Calculated properties

Within DFT-PBEsol, LiBPbO4 (I-4, No. 82) is found to have a minimum optical phonon frequency ω_min at the Γ point (imaginary modes negative) of 160.8 cm⁻¹, a one-third of the trace of the high-frequency dielectric tensor of 4.625, a mean phonon thermal conductivity κph at a temperature of 300 K of 6.697 W/(m K), a lattice thermal conductivity κ⊥ (normal to c) at 300 K of 6.800 W/(m K), a κL along the c axis at 300 K of 6.492 W/(m K) and an isotopically pure lattice thermal conductivity κ_pure at 300 K, averaged over x, y and z of 6.735 W/(m K).
Within a model fitted to full electron-phonon transport (PBEsol, on bands fitted to HSE06's, with spin-orbit coupling), K5LiO2S (P4/mmm, No. 123) is found to have an optimal orientation-averaged p-type S²σ from a model fitted to full e-ph matrix elements of 2.9 μW/(cm K²).
Within DFT-r2SCAN, Li2TmMg6 (P-31m, No. 162) is found to have an average volume per atom of 23.0 Å³ per atom.
InGaSe2 (R3m, No. 160) (6 GPa) was studied in DFT (LDA), where its calculated bandgap equals 0.43 eV.
Within DFT-r2SCAN, RbCr2PS (I4mm, No. 107) is found to have a largest local moment of 2.91 μB, a μ_0M_s of 0.00 T, a magnitude of the spin polarisation P at the Fermi energy of 0.0 % and an energetic preference for ferromagnetism over the lowest-lying alternative ordering of -123 meV per magnetic atom.
Experiment gives TlFeS2 (C2/m) a volume of 23.69 Å³/atom (diffraction). Within DFT-r2SCAN, TlFeS2 (I-4m2, No. 119) is found to have an average volume per atom of 22.7 Å³ per atom.
A (001) film of SrSnP (about 9 Å thick (on the ordered crystal's own axes), with In for the outermost Sn) was studied in HSEsol, where its CBM depth below vacuum equals 4.46 eV.
Within DFT-r2SCAN, Ta2VC2 (R3m, No. 160) is found to have a theoretical density of 12.19 g/cm3, an atomization energy per atom of 7.80 eV per atom and a N(EF) of 0.372 per eV per atom.